Computed values

compound & symmetry & system & method & remark & result & experiment \\
\hline
Fe11O16 & Cm & - & r²SCAN+U & - & shear modulus G 61 GPa; modulus of elasticity 161 GPa & - \\
In2CoNiSb2 & R3m & +1% biaxial strain in the (10-10) plane, other dimensions held & DFT-PBEsol & - & lowest zone-center optical phonon frequency (negative if imaginary) 74.00 1/cm & - \\
Ti6AuSb & Pm-3 & - & DFT-r2SCAN & - & magnitude of e²qQ/h at the Sb site 1.53 MHz; maximum antimony nuclear quadrupole resonance (NQR) frequency 0.458 MHz & - \\
Ru2TiSi & Fm-3m & - & DFT-HSE06 & - & calculated bandgap energy 0.73 eV & band gap = 0.24 eV (polycrystal) \\
K3YNp2S6 & C2/m & - & r²SCAN+rVV10 & - & Np magnetic moment 3.64 μB & - \\
In4GaAl3Sb8 & I-4m2 & - & DFT-r2SCAN & - & lowest zone-center optical phonon frequency (negative if imaginary) 36.08 1/cm; κ_l,avg (300 K) 15.10 W/m·K; κ_lat ⊥ c at 300 K 15.48 W/m·K; c-axis lattice thermal conductivity at 300 K 14.34 W/m·K; orientation-averaged phonon thermal conductivity at 300 K for isotopically pure material 15.21 W/m·K & - \\
BiIn2GaS6 & P2_1/m & H interstitial defect (H(i)) & DFT-HSE06 & - & (+/-) CTL above the VBM 1.96 eV; (+/-) CTL below the CBM 0.76 eV & - \\
MnGa2SbO8 & Cmmm & at 15 GPa & DFT-HSE06 & - & largest local magnetic moment (spin contribution) 2.532 μB & - \\
Sr16Cr7SnW8O48 & R3 & - & r²SCAN+U & - & average volume per atom 12.3 A^3/atom & - \\
Li3LaU2Se6 & C2/m & - & DFT-r2SCAN & - & absolute value of the spin moment μ_S at the U site (SOC included) 2.50 μB; net spin moment with SOC 5.78 μB per formula unit & - \\
Ba5In4Te4S7 & Imm2 & - & r²SCAN+rVV10 and r²SCAN & - & strongest infrared line wavenumber 298 1/cm; integrated IR intensity (strongest peak) 706 km/mol; total IR intensity 5503 km/mol; max. polar LO freq. 356 1/cm & - \\
AgGaP2Se6 & P-31c & +0.5% biaxial strain in the (0001) plane & r²SCAN+D3(BJ) & doubtful & orientationally averaged effective hole mass (harmonic average) 0.946 mₑ & - \\